Simulation summary

crystal, symmetry, case, theory, result, experiment
GaN, -, -2% uniaxial deformation along [0001], PET-OMat-S (machine-learned potential), average κL at 300 K 210.5 W/m-K; lattice contribution to the thermal conductivity normal to the c axis at 300 K 209.9 W/m-K; lattice thermal conductivity κL along c at 300 K 211.7 W/m-K; average lattice thermal conductivity of the isotopically pure crystal at 300 K 281.8 W/m-K, "GaN (P63mc): thermal conductivity = 2 W/(cm K), or 200 W/(m K) (single crystal, 1e+18 carriers per cm³, in the basal plane, 298 K, n-type, laser flash), thermal conductivity = 2 W/(cm K) (single crystal, 1e+18 carriers per cm³, along c, 298 K, n-type, laser flash); unstrained GaN (P63mc): thermal conductivity = 2 W/(cm K) (300 K)"
orthorhombic MnP, Pnma, -, PBE, mean atomic volume 12 Å^3/atom, volume = 12.34 Å³/atom (diffraction)
C3Ta2Ti, P-3m1, -, PBEsol, basal-plane ρe-ph at 300 K 15.82 uOhm cm; phonon resistivity ρph parallel to c at T = 300 K 14.92 uOhm cm; electron-phonon coupling constant λ 0.576; electronic MFP λe (T = 300 K) 5.796 nm, -
Br6CrMnRb2, I4/m, -, r²SCAN+U+rVV10, ρ 4.22 g/cm^3; decomposition energy ΔEd (compound minus competing phases) 18 meV/atom, -